First-principles data

Ga2AuMgSr (Imm2, no. 44) by r2SCAN meta-GGA -> mean Bader charge (Sr) 1.39 e, mean Bader charge (Mg) 1.49 e, mean Bader charge (Au) -1.63 e, mean Bader charge (Ga) -0.63 e
AlGa3As3Sb (R3m, no. 160) by PET-OMat-S (machine-learned potential) -> lowest optical phonon at the zone centre (negative if imaginary) 41.94 cm⁻¹
C15H10BF2N3O2 (P-1) by r²SCAN+rVV10 -> distance to the next valence band 0.01 eV
C12H13Cl3O (P21) by r²SCAN+rVV10 -> hole mass (at 7° from [101]) 24 m_e, hole mass (along b) 36 m_e, hole mass (at 12° from [10−1]) 49 m_e
PdAgBaF6 (P1, no. 1) by r2SCAN meta-GGA -> elastic constant (C45) 1.4 GPa, elastic constant (C46) 1.7 GPa, elastic constant (C56) 0.3 GPa
Na2CuAs (Cmcm) by r²SCAN + SOC -> valence spin splitting 0.00 meV, valence spin splitting coefficient α 0.00 eV Å, conduction spin splitting 0.00 meV, conduction spin splitting coefficient α 0.00 eV Å
copper metasilicate (Pmma, no. 51), double counting: following, bands: pbesol, kelvin: 600 by PBEsol+DMFT at 600 K with no U on the anions -> magnetic ions' share of the states at the poorer edge of the gap by DMFT, taken as 0 if there is no gap or a wide band sets it 45 %
fluorite CdF2 (Fm-3m) by HSE06 hybrid DFT -> calculated smallest direct gap 5.732 eV; vs experiment: smallest direct gap 8.4 eV
Nb2CoAl3 (Cmmm) by MACE-MPA-0 (machine-learned potential) -> lowest optical phonon at the zone centre (negative if imaginary) 96.19 cm⁻¹
Bi(0001)/1L MoS2 contact by r²SCAN+rVV10 -> unrelaxed work of separation 0.300 J/m², spacing 3.193 Å, work function of the contact 4.245 eV, change of vacuum level on adding the sheet 0.197 eV
Ca4SiP4 (P42/nmc) by r²SCAN shifted to the HSE06 gap -> calculated onset above band gap 0.61 eV, onset of direct absorption at 10 per μm 2.36 eV, direct absorption at 589 nm 4.4 per μm, efficiency of an ideal solar cell 0.5 μm thick by direct absorption 20.2 %
Ag2PdMg5 (Pbam, no. 55) by r2SCAN meta-GGA -> elastic constant (C44) 41.2 GPa, elastic constant (C55) 31.5 GPa, elastic constant (C66) 3.0 GPa
HgLiRbTe2 (I-4m2, no. 119) by r2SCAN meta-GGA (remark: doubtful) -> static permittivity 14.3
(101)-oriented Ga2Sr3P4 surface (C2/c, no. 15) by r²SCAN+U -> surface energy 0.51 J/m2
Cu2K4O3 (C2/c, no. 15) by r²SCAN+U -> density 3.00 g/cm³, energy above competing phases 70 meV/atom
PtLaRa2O6 (Fm-3m, no. 225) by r2SCAN meta-GGA -> magnetisation 0.072 T, spin polarisation at Fermi level -100 %